First-principles data

Task: estimate the r2SCANh result for LiInMo2O8 [C2/c].
Answer: magnetization M 0.00 Bohr magnetons per atom

Q: What does GGA-PBEsol give for Pb3GeSn2 [P3m1]?
A: The average DOS within approximately ±0.2 eV of the Fermi level is 0.209 states/eV per atom.

Task: estimate the r²SCAN result for CaPdF<sub>4</sub> [I4/mcm, tetragonal].
Answer: proportion of the phonon thermal conductivity due to interband tunnelling at room temperature in r2SCAN 7 %, max/min LTC anisotropy at room temperature (DFT-r2SCAN + BTE) 1.29, minimum over directions of the lattice thermal conductivity κ<sub>l</sub> at room temperature from r2SCAN Boltzmann transport 5.56 W/m-K, mean phonon Γ/ω (r2SCAN, 300 K) 2.5 %, LTC in the direction of easiest heat flow at room temperature from the phonon Boltzmann equation at the r2SCAN level 7.18 W/m-K and thermal-conductivity-weighted median phonon mean free path at room temperature from r2SCAN BTE calculations 25.4 nm

Task: estimate the GGA-PBEsol result for BaCd<sub>2</sub>Pb<sub>2</sub> [I4/mmm, tetragonal] (wavelength: 532, thickness: 10).
Answer: C* value in CIELAB colour space 5, solar absorptance α<sub>s</sub> (flat surface) 36 %, visible light transmittance of a film 10 nm thick 26 %, energy width of the hyperbolic regime 0.00 eV and ΔR between polarizations at 532 nm 8 points

In the lab, unstrained AlSb (F-43m) shows a longitudinal speed of sound of 4.91 km/s, a transverse speed of sound of 2.84 km/s and a Debye temperature of 292 K (referred to 0 K).
Task: estimate the GGA-PBEsol result for AlSb (+1.5% biaxial strain parallel to (110)).
Answer: speed of sound (longitudinal, polycrystalline) 4.590 km/s, transverse acoustic velocity v<sub>T</sub> in polycrystalline form 2.640 km/s and θ<sub>D</sub> from the mean sound velocity 281.7 K

In the lab, Ca2(HF)2(AsF6)(HF2)2F (P4322) shows a volume of 11.20 Å³/atom (diffraction).
Q: What does r²SCAN give for Ca<sub>2</sub>(HF)<sub>2</sub>(AsF<sub>6</sub>)(HF<sub>2</sub>)<sub>2</sub>F [P4<sub>3</sub>22, tetragonal]?
A: The volume per atom is 11.2 Å^3/atom.

Task: estimate the MS2 result for NaLiAs<sub>2</sub>Se<sub>4</sub> [Cm, monoclinic] (1:1 superlattice) (remark: doubtful: it includes the strain energy of another functional's geometry).
Answer: ΔH<sub>f</sub> -0.56 eV atom⁻¹

Q: What does a constant relaxation time in r2SCAN with spin-orbit coupling give for Ni<sub>2</sub>Hf<sub>2</sub>SeS<sub>3</sub> [P3m1, trigonal] (temperature: 600, doping: 21)?
A: The S (n-type, 10²¹ cm⁻³, 600 K, constant τ) is -167 uV/K and the thermoelectric power for 10²¹ holes/cm³ at 600 K assuming a constant relaxation time is 33 uV/K.

Q: What does r²SCAN give for MgAl<sub>2</sub>O<sub>4</sub> [P2/c, monoclinic]?
A: The magnetization M is 0.00 Bohr magnetons per atom.

Q: What does the learned potential PET-MAD, at its own relaxed structure and not DFT's give for Sc<sub>6</sub>Be<sub>16</sub>Ge<sub>7</sub> [P-3, trigonal]?
A: The V<sub>0</sub> (MLIP-relaxed structure) is 13.35 Å^3/atom, the formation energy from a machine learning potential at its own optimized geometries is -0.321 eV atom⁻¹ and the formation energy with respect to competing phases, with relaxations and energies from the same ML interatomic potential is 121 meV per atom.

Q: What does r2SCAN+rVV10 give for BaYI5 [P21/m]?
A: The volume per atom is 41.9 Å^3/atom.

Task: estimate the phonons alone in PBEsol, at 300 K result for BaCo<sub>2</sub>Al<sub>9</sub> [P6/mmm, hexagonal].
Answer: electron mean free path λ (300 K) 22.0 nm

Task: estimate the GGA-PBEsol result for Sn<sub>2</sub>AsSe [P4/mmm, tetragonal].
Answer: volume per atom 24.7 Å^3/atom

Task: estimate the revPBE+D3(BJ) result for ZnSiN2 [R3m].
Answer: lowest zone-center optical phonon frequency (negative if imaginary) 158.1 cm-1

Task: estimate the PW91 result for Na<sub>4</sub>TiP<sub>2</sub>O<sub>9</sub> [Cmme, orthorhombic] (+2% strain along [001], no Poisson relaxation).
Answer: calculated direct gap E<sub>g</sub>,dir 2.910 eV

Q: What does MACE-MPA-0 (machine-learned potential) give for TiWAlC [P6<sub>3</sub>mc, hexagonal]?
A: The lowest zone-center optical phonon frequency (negative if imaginary) is 69.27 cm-1.